Computed values

Formula  Space group  System  Functional  Remark  Electron effective mass [m₀]  expt.
C17H14O2  Cc  -  r2SCAN+rVV10  -  7.20  -
Na2CrF4  P21/c, no. 14  -  r2SCAN+U  -  0.90  -
LiLa2US6  P21/c, no. 14  -  DFT-r2SCAN  -  8.10  -
CrNbF6  I4/mmm, no. 139  -  r2SCAN+U  -  49.00  -
HgPbZn3S3Te2  Cm, no. 8  -  DFT-PBEsol  -  0.27  -
EuPtSbO6  P-31c  -  DFT-r2SCAN  -  8.60  -
K2Cd(O2)(SeO4)2  P-1, no. 2  -  DFT-r2SCAN  -  48.00  -
InPF6  R-3, no. 148  -  AM05  -  0.77  -
InAlO3  R-3  -  DFT-r2SCAN  -  0.31  -
InNO2  P3121, no. 152  -  DFT-PBEsol  -  0.59  -
Bi3MnS6  P21/m, no. 11  -  DFT-r2SCAN  -  1.80  -
LiAl5S8  F-43m  -  DFT-r2SCAN  -  0.42  -
Ag2CaCl4  C2/m, no. 12  -  DFT-PBEsol  -  0.41  -
Si  C2/m, no. 12  biaxially strained by +2.4% in the (010) plane  rMS-RPBEl  doubtful: the k-points may have missed a band edge, or a crossing of bands  0.32  unstrained Si (Fd-3m): electron mass 0.26 mₑ (a conductivity mass)
CsTlCu2I4  I222, no. 23  -  r2SCAN+rVV10  -  2.20  -
InAlN2  P3m1, no. 156  -  AK13  -  0.23  -
SnHfSi2O8  C2/m, no. 12  -  v2-sregTM  -  0.42  -
B4CO4  I-4, no. 82  -  DFT (LDA)  -  0.55  -
Tl3La2NdSe6  C2/m, no. 12  -  r2SCAN+rVV10  -  1.00  -
Ba3LaRhO6  R-3c, no. 167  -  DFT-r2SCAN  -  2.00  -
Zn4Ta2O9  P-1, no. 2  -  DFT-r2SCAN  -  3.50  -
CsMg2Hg2As3  Pmmm, no. 47  -  TASK  -  0.13  -
Rb2CsTeH  P4/mmm, no. 123  -  DFT-r2SCAN  -  0.43  -
C6H9N5Pd  P-1, no. 2  4 GPa  r2SCAN+D3(BJ)  doubtful  4.05  -